First-principles data

Crystal, Symmetry, Case, expt., Functional, Remark, Result
Ba3SnO, No. 176, -, -, DFT-PBEsol, -, fully quasi-harmonic average linear thermal expansivity at 300 K using the PBEsol functional 15.9 10⁻⁶/K; proportion of the expansion from γ > 0 modes offset by γ < 0 modes at 300 K in PBEsol 6 %
ReCl4, Cmce, -, -, hybrid DFT (HSE06), -, computed energy band gap 1.6 eV
NiCuSn2, No. 164, -, -, DFT (r2SCAN), -, ΔEf -0.1 eV atom⁻¹
NaScIn2F6, No. 225, -, -, DFT (r2SCAN), -, crystallographic density Dx 4.34 g/cm3; cohesive energy 4.52 eV atom⁻¹
TlI, Cmcm, "sheet, 2 layers", -, rev-vdW-DF2, -, cleavage energy Ecl 0.3 J/m^2
ScBH, No. 166, -, -, DFT (r2SCAN), -, magnetic moment per atom 0.0 μB/atom
molybdenum (Mo), -, 7.5 GPa, Mo (Im-3m) at ambient pressure: volume = 15.58 Å³/atom (diffraction), PET-OMAD-S (machine-learned potential), -, atomic volume 15 Å3/atom
cadmium telluride (CdTe), -, -1% (110) biaxial strain, unstrained CdTe (F-43m): electron mass = 0.093 m_e (conduction band edge), PBEsol+D3, -, average electron effective mass 0.05 mₑ
SiCH2Br2, No. 20, -, -, r2SCAN+rVV10, -, highest Γ-point phonon frequency without LO–TO splitting 3073 cm^-1; position of the strongest Raman peak between 120 and 400 cm⁻¹ 176 cm^-1; Raman scattering efficiency of the strongest peak in the 120–400 cm⁻¹ range 110.6 10⁻⁹ per cm and steradian; Raman efficiency summed over all non-longitudinal modes between 120 and 400 cm⁻¹ 140.4 10⁻⁹ per cm and steradian; Raman area ratio A_peak/A_total (strongest peak within 120–400 cm⁻¹ over full spectrum) 15 %
Ba3Sc2WO9, No. 164, -, -, hybrid DFT (HSE06), -, magnetic moment per atom 0.0 μB/atom
indium fluoride (InF3), No. 167, -, "density = 4.39 g/cm³ (hexagonal, 298 K), cohesive energy = 4.31 eV per atom (heats of formation)", r2SCAN+rVV10, -, crystallographic density Dx 5.11 g/cm3; signed distance to the hull of all other phases (positive above) 9 meV atom⁻¹; cohesive energy 4.16 eV atom⁻¹
AlPO4, I-4, -, -, DD-r2SCANH, -, difference between the lowest direct and fundamental band gaps (E_dir − Eg) in DD-r2SCANH 0.00 eV
PbBiO2Cl, Cmcm, -, "density = 8.24 g/cm³ (perite, X-ray cell)", DFT-PBE, -, crystallographic density Dx 7.81 g/cm3; signed distance to the hull of all other phases (positive above) -55 meV atom⁻¹; cohesive energy 3.90 eV atom⁻¹
ordered Sc0.5Al0.5N, No. 115, -0.8% (001) biaxial strain, -, PET-MAD-S 1.6+D3(BJ) (machine-learned potential), -, lowest zone-center optical phonon frequency (negative if imaginary) 280.1 cm^-1
aluminum arsenide (AlAs), -, "ε_[001] = +3%, uniaxial", -, DFT-PBE, -, lowest zone-center optical phonon frequency (negative if imaginary) 340.9 cm^-1
cubic SrF2, Fm-3m, -, -, optB88-vdW, -, computed energy band gap 6.7 eV
CSi3, No. 115, -, -, DFT-PBE, -, average DOS within approximately ±0.2 eV of the Fermi level 0.120 states/eV per atom
MgTa2O4, No. 51, spin-unpolarized, -, DFT (r2SCAN), -, crystallographic density Dx 9.67 g/cm3; cohesive energy 6.85 eV atom⁻¹
Ba2Co2O5, C2/c, -, -, r2SCAN+U, -, crystallographic density Dx 5.51 g/cm3
hexagonal zinc telluride, No. 186, -, "ZnTe (F-43m): Poisson's ratio = 0.3, longitudinal speed of sound = 3.8 km/s (298 K), Debye temperature = 223 K", bond-order (force field), -, "c44 19.42 GPa; Poisson's ratio from the Hill-averaged bulk and shear moduli 0.337; speed of sound (longitudinal, polycrystalline) 3.868 km s⁻¹; polycrystalline transverse sound velocity 1.916 km s⁻¹; Debye temperature from elastic wave velocities 212.4 K"
LaAgZn3, No. 63, -, -, DFT (r2SCAN), -, ΔEf -0.3 eV atom⁻¹
cubic boron arsenide, -, -1.5% (001) biaxial strain, -, SCAN, -, reciprocal of the direction-averaged inverse hole effective mass 0.227 mₑ; E_strained − E_unstrained 6.580 meV atom⁻¹; half-trace of the in-plane stress tensor (compression negative) -5.252 GPa
Li6YSb3, R-3m, -, -, r2SCAN+rVV10, -, atomic volume 20 Å3/atom
ordered NiGe0.5Si0.5, No. 26, -0.5% (100) biaxial strain, -, RPBE, -, average DOS within approximately ±0.2 eV of the Fermi level 0.298 states/eV per atom
vacancy-ordered double perovskite rubidium hexabromotellurate, No. 225, H at an interstitial site, -, "the study of a defect (r2SCAN+rVV10, against HSE06's band edges)", -, "E_form (mid-gap Fermi level, growth conditions favoring the defect) 1.59 eV; formation energy of interstitial H⁺ with the Fermi level at the valence band maximum 0.37 eV"
Sr2CoO3F, No. 20, -, -, DFT (r2SCAN), -, ΔEf -2.7 eV atom⁻¹
YGaO, No. 63, -, -, r2SCAN+rVV10, -, middle principal plasma frequency normalised by the highest 0.96
gallium-doped germanium grown at 650 °C with a dopant concentration of 10^20.2 cm⁻³, -, -, -, VASP (PBEsol), "in holes, at the solubility limit", log₁₀(doping limit/cm⁻³) 20.80
BaAl2ZrO6, No. 155, -, -, DFT-PBEsol, -, reciprocal of the direction-averaged inverse hole effective mass 1.030 mₑ
CsC8P, P-1, -, -, r2SCAN+rVV10, -, atomic volume 14 Å3/atom
antimony trisulfide (Sb2S3), No. 11, -, "Sb2S3 (Pnma): smallest direct gap = 1.72 eV (single crystal, direct, optical absorption), band gap = 1.62 eV", hybrid DFT (HSE06), -, computed Eg^dir 1.48 eV; computed Eg (with SOC) 1.30 eV
gallium phosphide (GaP), -, +1.5% biaxial (001) strain at constant perpendicular cell length, "unstrained GaP (zincblende, F-43m): band gap = 2.25 eV (300 K)", PBEsol0, -, computed energy band gap 2.8 eV